Calculated properties

Task: estimate the HISS result for Y<sub>3</sub>InS (Cmcm).
Answer: mean density of states in a window of roughly ±0.2 eV centred on E<sub>F</sub> 0.629 states/eV per atom

Task: estimate the WC result for YAu<sub>2</sub>Zn<sub>3</sub> (P6/mmm).
Answer: mean density of states in a window of roughly ±0.2 eV centred on E<sub>F</sub> 0.421 states/eV per atom

Task: estimate the PBEsol result for Cd5S2Se2Te (R3m).
Answer: mean density of states in a window of roughly ±0.2 eV centred on E<sub>F</sub> 0.157 states/eV per atom

Q: What does rev-vdW-DF2 give for NbCdI<sub>4</sub> (C2/m) (+1.5% shear strain between [001] and [010])?
A: The mean density of states in a window of roughly ±0.2 eV centred on E<sub>F</sub> is 0.711 states/eV per atom, the strain-induced change in total energy is 0.407 meV per atom and the shearing stress is 0.258 GPa.

Task: estimate the PBEsol result for C54 titanium digermanide.
Answer: mean density of states in a window of roughly ±0.2 eV centred on E<sub>F</sub> 0.355 states/eV per atom, directionally averaged bare plasma frequency 4.888 eV and direction-averaged resistivity scaling figure of merit (ρ<sub>0λ</sub>) 14.08 10⁻¹⁶ Ω m²

Task: estimate the PBEsol result for CoCu<sub>4</sub>Al<sub>2</sub> (I4mm).
Answer: mean density of states in a window of roughly ±0.2 eV centred on E<sub>F</sub> 0.716 states/eV per atom, spin polarization near the Fermi level -51.97 % and largest on-site spin moment 1.551 μB

Q: What does optB88-vdW give for WInOBr4 (C2/m) (-4.5% biaxial strain in the (100) plane, other dimensions held)?
A: The mean density of states in a window of roughly ±0.2 eV centred on E<sub>F</sub> is 0.750 states/eV per atom.

Task: estimate the rev-vdW-DF2 result for ZrCuPdAl (F-43m) (on the lattice of ZrIrPdAl).
Answer: mean density of states in a window of roughly ±0.2 eV centred on E<sub>F</sub> 0.415 states/eV per atom and average band velocity magnitude at E<sub>F</sub> 4.447 10⁵ m/s

Q: What does PBEsol give for Cu<sub>2</sub>In (Cmcm)?
A: The mean density of states in a window of roughly ±0.2 eV centred on E<sub>F</sub> is 0.278 states/eV per atom, the directionally averaged bare plasma frequency is 7.803 eV and the direction-averaged resistivity scaling figure of merit (ρ<sub>0λ</sub>) is 9.271 10⁻¹⁶ Ω m².

Q: What does PBEsol give for Hf<sub>2</sub>Ni<sub>2</sub>Zn<sub>3</sub> (C2/m)?
A: The mean density of states in a window of roughly ±0.2 eV centred on E<sub>F</sub> is 0.563 states/eV per atom.

Task: estimate the AM05 result for the (001) surface of NiCu8 (I4/mmm) (3.6 Å film).
Answer: mean density of states in a window of roughly ±0.2 eV centred on E<sub>F</sub> 0.475 states/eV per atom

Task: estimate the r²SCAN+rVV10 result for Ti<sub>4</sub>SnN<sub>2</sub>O (P-6m2).
Answer: mean density of states in a window of roughly ±0.2 eV centred on E<sub>F</sub> 0.527 states/eV per atom

Q: What does r²SCAN+SOC give for Zr<sub>5</sub>Hg (P4/mmm) (on the lattice of Zr5Zn)?
A: The mean density of states in a window of roughly ±0.2 eV centred on E<sub>F</sub> is 1.233 states/eV per atom.

Q: What does vdW-DF-cx give for the (001) Ti<sub>4</sub>Pd<sub>4</sub>Zn surface (I4/mmm) (7.6 Å film)?
A: The mean density of states in a window of roughly ±0.2 eV centred on E<sub>F</sub> is 1.197 states/eV per atom.

Q: What does PBEsol give for ordered Hf<sub>0.25</sub>Ti<sub>0.75</sub>Ge (Pmmm) (+1.12% shear strain between [100] and [010])?
A: The mean density of states in a window of roughly ±0.2 eV centred on E<sub>F</sub> is 0.551 states/eV per atom, the strain-induced change in total energy is 0.249 meV per atom and the shearing stress is 0.416 GPa.

Q: What does SOGGA give for Ti<sub>3</sub>Nb<sub>3</sub>Pt<sub>2</sub> (Pmm2)?
A: The mean density of states in a window of roughly ±0.2 eV centred on E<sub>F</sub> is 0.662 states/eV per atom.

Q: What does PBEsol give for CuCdAs (P6<sub>3</sub>mc)?
A: The mean density of states in a window of roughly ±0.2 eV centred on E<sub>F</sub> is 0.160 states/eV per atom.

Task: estimate the PBEsol result for Fe4CoIn2 (R-3m) (+0.75% uniaxial strain along [0001]).
Answer: mean density of states in a window of roughly ±0.2 eV centred on E<sub>F</sub> 0.660 states/eV per atom, spin polarization near the Fermi level -18.46 %, largest on-site spin moment 2.430 μB, strain-induced change in total energy 0.474 meV per atom and uniaxial stress (+ tensile, − compressive) 1.538 GPa

Q: What does r2SCAN give for the (110) surface of MgGa5 (C2/m) (11.0 Å film) (remark: doubtful)?
A: The mean density of states in a window of roughly ±0.2 eV centred on E<sub>F</sub> is 0.336 states/eV per atom.

Task: estimate the LDA result for CaMn<sub>2</sub>Sb<sub>2</sub> (P-3m1) (+3% biaxial strain in the (0001) plane, other dimensions held) (remark: not the ground state).
Answer: mean density of states in a window of roughly ±0.2 eV centred on E<sub>F</sub> 1.280 states/eV per atom, spin polarization near the Fermi level -53.51 % and largest on-site spin moment 4.025 μB
Experiment gives unstrained CaMn2Sb2 (P-3m1) an ordered moment of 3.46 μB (for Mn, neutron diffraction).

Q: What does PBEsol give for NbAuLi (Cmme) (at 9 GPa)?
A: The mean density of states in a window of roughly ±0.2 eV centred on E<sub>F</sub> is 0.509 states/eV per atom.

Q: What does SCAN+rVV10 give for C15 TaV<sub>2</sub> (Fd-3m) (-0.8% biaxial strain in the (111) plane)?
A: The mean density of states in a window of roughly ±0.2 eV centred on E<sub>F</sub> is 1.421 states/eV per atom, the strain-induced change in total energy is 0.393 meV per atom and the average in-plane stress (tensile positive) is -1.028 GPa.

Task: estimate the MN12-L result for Pd<sub>2</sub>Cu<sub>3</sub>Au<sub>3</sub> (P2/m).
Answer: mean density of states in a window of roughly ±0.2 eV centred on E<sub>F</sub> 0.405 states/eV per atom

Task: estimate the WC result for aluminum diboride (P6/mmm).
Answer: mean density of states in a window of roughly ±0.2 eV centred on E<sub>F</sub> 0.125 states/eV per atom

Q: What does HSE06 give for the (110) Ag<sub>9</sub>Cu surface (C2/m) (11.2 Å film)?
A: The mean density of states in a window of roughly ±0.2 eV centred on E<sub>F</sub> is 0.252 states/eV per atom.

Task: estimate the LAK result for Ti3MoCo3Al (P-6m2).
Answer: mean density of states in a window of roughly ±0.2 eV centred on E<sub>F</sub> 0.788 states/eV per atom

Q: What does MS1 give for epsilon1-copper germanide (Pmmn)?
A: The mean density of states in a window of roughly ±0.2 eV centred on E<sub>F</sub> is 0.270 states/eV per atom.

Q: What does LDA give for B2 NiMn (Pm-3m) (+3% uniaxial strain along [001])?
A: The mean density of states in a window of roughly ±0.2 eV centred on E<sub>F</sub> is 0.827 states/eV per atom, the average band velocity magnitude at E<sub>F</sub> is 3.183 10⁵ m/s, the spin polarization near the Fermi level is -56.22 % and the largest on-site spin moment is 3.352 μB.

Task: estimate the TPSS result for Y<sub>2</sub>ScBN<sub>4</sub> (I-4m2).
Answer: mean density of states in a window of roughly ±0.2 eV centred on E<sub>F</sub> 0.058 states/eV per atom

Task: estimate the PBEsol result for Ru<sub>2</sub>Al<sub>3</sub> (I4/mmm).
Answer: mean density of states in a window of roughly ±0.2 eV centred on E<sub>F</sub> 0.265 states/eV per atom

Task: estimate the r2SCAN result for ordered In<sub>2</sub>Sb<sub>0.5</sub>As<sub>0.5</sub>Bi (I-4).
Answer: mean density of states in a window of roughly ±0.2 eV centred on E<sub>F</sub> 0.022 states/eV per atom

Q: What does LDA give for V4CrFe (P4/mmm) (+1% biaxial strain in the (001) plane)?
A: The mean density of states in a window of roughly ±0.2 eV centred on E<sub>F</sub> is 0.668 states/eV per atom, the strain-induced change in total energy is 3.204 meV per atom and the average in-plane stress (tensile positive) is 4.578 GPa.